How well do first-principles methods describe NaCl-type LuN?

### Direct gap
| source | value | notes |
|---|---|---|
| PBEsol-1/2, on the r²SCAN structure | 2.49 eV | calculated |
| PBE0 | 2.28 eV | calculated |
| HSE06 hybrid DFT | 1.58 eV | calculated |
| GW (G0W0@HSE06) | 1.87 eV | calculated |
| CAM-B3LYP, on the r²SCAN structure | 4.35 eV | calculated |
| LAK | 1.23 eV | calculated |
| r²SCAN0 | 2.56 eV | calculated |
| BEEF-vdW | 0.76 eV | calculated |
| HLE17, on the r²SCAN structure | 1.97 eV | calculated |
| HSEsol | 1.45 eV | calculated |
| r²SCANh | 1.55 eV | calculated |
| r2SCAN meta-GGA | 0.89 eV | calculated |
| r²SCANh, on the r²SCAN structure | 1.54 eV | calculated |
| mTASK, on the r²SCAN structure | 1.60 eV | calculated |
| measured | 1.6 eV | smallest direct gap, optical interband edge |

### Volume
| source | value | notes |
|---|---|---|
| DFT-LDA | 12.65 Å³/atom | calculated |
| rSCAN | 13.14 Å³/atom | calculated |
| optB86b-vdW | 13.25 Å³/atom | calculated |
| DFT (PBE) | 13.5 Å³/atom | calculated |
| r2SCAN meta-GGA | 13.29 Å³/atom | calculated |
| PET-OMAD-S (machine-learned potential) | 12.68 Å³/atom | calculated |
| PET-OMat-S (machine-learned potential) | 13.43 Å³/atom | calculated |
| vdW-DF3-opt2 | 13.23 Å³/atom | calculated |
| r²SCANh | 13.33 Å³/atom | calculated |
| BLYP | 13.95 Å³/atom | calculated |
| DFT (PBEsol) | 12.99 Å³/atom | calculated |
| revPBE | 13.75 Å³/atom | calculated |
| r²SCAN0 | 13.36 Å³/atom | calculated |
| PBE0 | 13.47 Å³/atom | calculated |
| measured | 13.53 Å³/atom | diffraction |

### Band gap
| source | value | notes |
|---|---|---|
| vdW-DF-cx | 0.00 eV | calculated |
| r2SCAN meta-GGA | 0.20 eV | calculated |
| PBE0 | 1.53 eV | calculated |
| DFT-LDA | 0.00 eV | calculated |
| GW (G0W0@HSE06) | 1.14 eV | calculated |
| revPBE+D3 | 0.00 eV | calculated |
| r²SCAN+rVV10 | 0.13 eV | calculated |
| PBE+D3(BJ) | 0.00 eV | calculated |
| DFT (PBE) | 0.00 eV | calculated |
| r²SCANh, on the r²SCAN structure | 0.82 eV | calculated |
| PBE+D3 | 0.00 eV | calculated |
| DFT (PBEsol) | 0.00 eV | calculated |
| HSE06, on the r²SCAN structure | 0.84 eV | calculated |
| BEEF-vdW | 0.12 eV | calculated |
| measured | 1.55 eV | rock-salt |
| measured | 1.6 eV | rock-salt |